Computed values

compound; space group; case; functional; remark; result; observed
InY3O6; R-3, no. 148; indium vacancy (VIn), on the 3b lattice site at 0, 0, 0.5; r2SCAN with HSE06 band edges; -; "0–0 transition energy for electron capture starting from charge state -2 3.25 eV; E_rel (e⁻ capture at q = -2) 1.13 eV; mean phonon energy ħω for electron capture at q = -2 48 meV; Huang–Rhys factor S (lower bound, electron capture, q = -2) 23.4; classical activation energy for non-radiative electron capture by a centre of charge -2 0.99 eV; vertical emission energy for radiative electron capture by the -2 state 2.12 eV"; -
delafossite CuScO2; R-3m, no. 166; +1.5% biaxial strain parallel to (11-20), zero out-of-plane strain; r2SCAN0; -; calculated energy band gap 4.62 eV; unstrained CuScO2 (3-layer polytype, R-3m): optical gap 3.88 eV (powder, UV-vis absorption spectra)
La4SiO8; Pnma, no. 62; oxygen vacancy (VO), Wyckoff position 8d at (0.0, 0.51, 0.26); r2SCAN with HSE06 band edges; -; "ZPL energy for hole capture by the +1 charge state 3.81 eV; relaxation energy for hole capture in charge state +1 1.04 eV; mean phonon energy ħω for hole capture at q = +1 47 meV; lower limit on the Huang–Rhys factor for hole capture by a center of charge +1 22.2; ΔE_b (classical, nonradiative hole capture, q = +1) 1.85 eV; luminescence band maximum for radiative capture of a hole by the defect with charge +1 2.77 eV"; -
HfSi2O6; C2/c, no. 15; -; a photodiode's simulation (drift-diffusion, with HSE06's gap and AMSET on r2SCAN's bands); for evenly absorbed light, since the calculation absorbs none; "photodiode 3 dB bandwidth 0.47 GHz; saturation photocurrent per unit area 130.9 A/cm²"; -
FeKCsGeTe4; I222, no. 23; -; DFT (PBEsol); -; "speed of sound (longitudinal, polycrystalline) 2.467 km/s; transverse acoustic velocity v_T in polycrystalline form 1.317 km/s; elastic Debye temperature θ_D 135.8 K"; -
GaTb3O6; Cmc2_1, no. 36; (1 1 0) facet, outermost layer O, subsurface Tb, from the bulk band edges; HSE06 hybrid DFT; 4f levels left out; surface ionization energy 6.19 eV; -
ZnTiB2O6; P2_1/c, no. 14; -; r2SCAN meta-GGA; -; "rms displacement u_rms of Zn along [100] at T = 298 K 0.088 angstrom; square root of the b-axis mean-square displacement of Zn at 298 K 0.080 angstrom; rms displacement of Zn along c at 298 K 0.081 angstrom; rms displacement u_rms of Ti along [100] at T = 298 K 0.066 angstrom; square root of the b-axis mean-square displacement of Ti at 298 K 0.065 angstrom; rms displacement of Ti along c at 298 K 0.066 angstrom"; -
IrRh3Na4S8; R-3m, no. 166; -; r2SCAN meta-GGA; -; "E_above_hull 11 meV/atom; E_coh 4.12 eV/atom; volumetric mass density 4.99 g/cm3; formation energy E_f calculated with spin–orbit coupling (SOC) -0.911 eV/atom; E_coh with spin-orbit coupling 4.03 eV/atom"; -